DFT results

Crystal; Space group; lab value; Method; Electronic dielectric permittivity εel (r2SCAN meta-GGA)
rhombohedral Ba1 K1 O6 Ta1 Ti1; R3m, No. 160; -; DFT-r2SCAN; 5.13
Tl4BSe3Br; R3m; -; DFT-r2SCAN; 6.67
monoclinic H2 Mg1 O4 Si1; Pm, No. 6; -; DFT-r2SCAN; 3.00
RbBr3; Cmcm; -; DFT-r2SCAN; 3.95
orthorhombic Ce1 N2 Sr1; Pmmm, No. 47; -; DFT-r2SCAN; 9.73
orthorhombic Cu1 Li5 N2; Pmmm, No. 47; -; DFT-r2SCAN; 7.45
monoclinic Hg2 I1 In1 Se3; P21, No. 4; -; DFT-r2SCAN; 7.76
rhombohedral B2 Ba1 O6 Po1; R-3, No. 148; -; DFT-r2SCAN; 3.60
CdIn2Se4; P-42m; -; DFT-r2SCAN; 6.75
tetragonal sodium tetrafluoroaurate; I4/mcm, No. 140; -; DFT-r2SCAN; 2.48
cubic sodium silicide; P-43n, No. 218; -; DFT-r2SCAN; 7.92
rhombohedral Cd1 Ge2 O6 Zn1; R-3, No. 148; -; DFT-r2SCAN; 4.12
cubic potassium tantalate; Pm-3m, No. 221; electronic permittivity = 4.592; DFT-r2SCAN; 4.91
cubic cesium hafnium bromide; -; -; DFT-r2SCAN; 3.14
orthorhombic As1 Au1 K2; Cmcm, No. 63; -; DFT-r2SCAN; 6.62
KLiHgS2; P3m1; -; DFT-r2SCAN; 5.16
layered perovskite strontium orthotitanate; -; electronic permittivity = 4.5 (powder, infrared reflectivity fit); DFT-r2SCAN; 4.55
tetragonal Ba1 Cs2 H4; P42/ncm, No. 138; -; DFT-r2SCAN; 2.93